{"formula": "NbPd2Au2", "sg": "C2/m, #12", "xc": "r2SCAN", "n(Nb 4d) per atom summed over filled states": 4.1, "E_F-referenced center of mass of the occupied Nb 4d partial DOS [eV]": -2.82, "n(Pd 4d) per atom summed over filled states": 9.3, "E_F-referenced center of mass of the occupied Pd 4d partial DOS [eV]": -3.02, "n(Au 5d) per atom summed over filled states": 9.6, "E_F-referenced center of mass of the occupied Au 5d partial DOS [eV]": -4.90}
{"formula": "Mg2PuOsO8", "sg": "Cmmm, #65", "xc": "r2SCAN", "density-of-states mass of conduction electrons [m_0]": 2.7, "N_c at 300 K [per cm³]": 1.1e+20, "separation between the lowest conduction band and the next one of the same spin [eV]": 0.27, "valence-band hole effective mass [m_0]": 3.0, "density-of-states mass m_d* for holes [m_0]": 4.3, "effective density of states at the valence band edge at 300 K [per cm³]": 2.2e+20}
{"formula": "C5H11MnNO6", "sg": "Cc, #9", "xc": "r2SCAN+U+rVV10 and HSE06", "highest polar longitudinal optical phonon frequency [cm-1]": 3168}
{"formula": "Y4RhIr3", "sg": "P4/mmm, #123", "xc": "r2SCAN", "spin contribution to the total magnetic moment with SOC [μB per formula unit]": 0.23}
{"formula": "Hf2S3Te", "case": "2D form", "xc": "r2SCAN", "electron affinity [eV]": 4.96}
{"formula": "Ti(PO4)F", "sg": "C2/c", "case": "electrons", "xc": "r2SCAN+SOC", "maximum power factor divided by relaxation time at 300 K [×10¹⁰ W/(m K² s)]": 13, "maximum power factor divided by relaxation time at 600 K [×10¹⁰ W/(m K² s)]": 20, "maximum power factor divided by relaxation time at 900 K [×10¹⁰ W/(m K² s)]": 21}
{"formula": "MgFe3(PO4)3", "sg": "P1", "xc": "r2SCAN+U", "Curie–Weiss temperature [K]": -48}
{"formula": "Y3Pt3In2Sn", "sg": "Amm2, #38", "xc": "r2SCAN", "Y 4d projected DOS at the Fermi level (states/eV per Y atom)": 0.62, "Pt 5d projected DOS at the Fermi level (states/eV per Pt atom)": 0.16, "In 5s projected DOS at the Fermi level (states/eV per In atom)": 0.020, "In 5p projected DOS at the Fermi level (states/eV per In atom)": 0.50, "Sn 5s projected DOS at the Fermi level (states/eV per Sn atom)": 0.017, "Sn 5p projected DOS at the Fermi level (states/eV per Sn atom)": 0.33}
{"formula": "Ti3Co5Al2", "sg": "P4/mmm", "xc": "rMS-RPBEl", "electronic DOS in a window of about ±0.2 eV centered on the Fermi energy [states/eV per atom]": 0.377, "spin polarisation in the vicinity of the Fermi level [%]": 78.50, "maximum spin magnetic moment on a single atom [μB]": 1.204}
{"formula": "beta-CuI", "sg": "P-3m1, #164", "xc": "r2SCAN+rVV10", "root mean square atomic displacement (Cu, ∥ c, 298 K) [Å]": 0.160, "rms thermal displacement of Cu atoms normal to the c axis at 298 K [Å]": 0.170, "root mean square atomic displacement (I, ∥ c, 298 K) [Å]": 0.143, "rms thermal displacement of I atoms normal to the c axis at 298 K [Å]": 0.131}
{"formula": "(100)-oriented SrGaAlSe4 surface", "sg": "P4/nbm, #125", "case": "3.8 Å thick", "xc": "HISS", "theoretical electronic band gap [eV]": 3.72}
{"formula": "Ba4N12Te", "sg": "R-3", "xc": "r2SCAN", "ρλ along the worst axis [×10⁻¹⁶ Ω m²]": 77.2}
{"formula": "LaCuGeN", "sg": "P4/nmm, #129", "xc": "r2SCAN", "Im ε_inter at ħω = 3 eV": 8.2, "Im ε_inter at ħω = 5 eV": 8.2}
{"formula": "Mo(O2)F5", "sg": "Immm", "xc": "r2SCAN+rVV10", "net magnetization [T]": 0.29}
{"formula": "HgCd3O4", "sg": "Pmn21, #31", "case": "at T = 300 K", "xc": "r2SCAN", "κ_ph ∥ a [W/m·K]": 1.6, "LTC along the b-axis [W/m·K]": 1.5, "κ_ph ∥ c [W/m·K]": 2.3}
{"formula": "Ti3S3Se2Te", "sg": "R3, #146", "case": "[0001] axis strained uniaxially by +3.6%", "xc": "LDA", "average volume per atom [A^3/atom]": 20.5}
{"formula": "YSnTe", "sg": "P4/nmm, #129", "xc": "r2SCAN+rVV10", "n(Y 4d) per atom summed over filled states": 2.0, "n(Sn 5s) per atom summed over filled states": 1.4, "E_F-referenced center of mass of the occupied Sn 5s partial DOS [eV]": -7.08, "n(Sn 5p) per atom summed over filled states": 2.7, "n(Te 5s) per atom summed over filled states": 1.7, "E_F-referenced center of mass of the occupied Te 5s partial DOS [eV]": -11.03}
{"formula": "MnTe2O5", "sg": "Pbcn, #60", "case": "at T = 300 K", "xc": "r2SCAN+U", "κ_ph ∥ a [W/m·K]": 2.1, "LTC along the b-axis [W/m·K]": 1.7, "κ_ph ∥ c [W/m·K]": 1.7}
{"formula": "Mg2Pd3Pt", "sg": "Cmmm, #65", "xc": "r2SCAN", "DOS at the Fermi level (SOC included) [per eV per atom]": 0.44}
{"formula": "SrLaZn2", "sg": "P4/mmm, #123", "xc": "r2SCAN", "Im ε_inter at ħω = 3 eV": 5.7, "Im ε_inter at ħω = 5 eV": 4.6}
{"formula": "(100)-oriented tetragonal Na3SbS4 surface", "case": "10.6 Å thick", "xc": "HSE06", "surface electron affinity [eV]": 3.60}
{"formula": "Sr2Te7O16", "sg": "P1, #1", "xc": "r2SCAN", "average volume per atom [A^3/atom]": 17.2}
{"formula": "pseudobrookite-type Sc2TiO5", "xc": "r2SCAN+U+rVV10", "volumetric mass density [g/cm^3]": 3.64, "E_hull (compound itself excluded from the hull) [meV/atom]": 14}
{"formula": "YScPd4Sn2", "sg": "R-3m", "xc": "r2SCAN", "spectral reflectance R(λ) at 450 nm [%]": 32, "spectral reflectance R(λ) at 550 nm [%]": 44, "spectral reflectance R(λ) at 633 nm [%]": 54, "spectral reflectance R(λ) at 650 nm [%]": 56}
{"formula": "Al17O21N3", "sg": "P1, #1", "case": "vacant O site, 1a (0.84, 0.58, 0.82)", "xc": "HSE06", "remark": "further charges may be stable", "(+2/+1) thermodynamic transition level above the valence band edge [eV]": 2.24, "(+2/+1) thermodynamic transition level below the conduction band edge [eV]": 3.63, "(+1/0) thermodynamic transition level above the valence band edge [eV]": 2.67, "donor ionization energy (+1/0) [eV]": 3.20}
{"formula": "MnCrF5", "sg": "C2/c", "xc": "r2SCAN", "average volume per atom [A^3/atom]": 12.8, "experimental value": "volume 13.26 Å³/atom (diffraction)"}
{"formula": "MgNb2O6", "sg": "C2/m, #12", "xc": "PBEsol", "bulk modulus K [GPa]": 112}
{"formula": "solid solution of barium in copper at a temperature of 650 K", "xc": "r2SCAN", "Gibbs free energy of grain boundary segregation [eV]": -2.260, "solute segregation energy at the strongest trapping site [eV]": -2.828, "lattice volume expansion per solute atom [Å³]": 25.429}
{"formula": "ScPt2In", "sg": "I-4m2", "xc": "BEEF-vdW", "formation energy from the elements [eV/atom]": -0.83}
{"formula": "NaHoCl4", "sg": "P2/c, #13", "xc": "r2SCAN+rVV10", "shear modulus of elasticity [GPa]": 11, "elastic modulus [GPa]": 28}
{"formula": "Li2SnP2O7", "sg": "P-1, #2", "xc": "HSE06", "theoretical electronic band gap [eV]": 5.36}
{"formula": "AuAlS2", "sg": "C2/c, #15", "xc": "r2SCAN+rVV10", "conduction-band effective mass [m_0]": 0.81}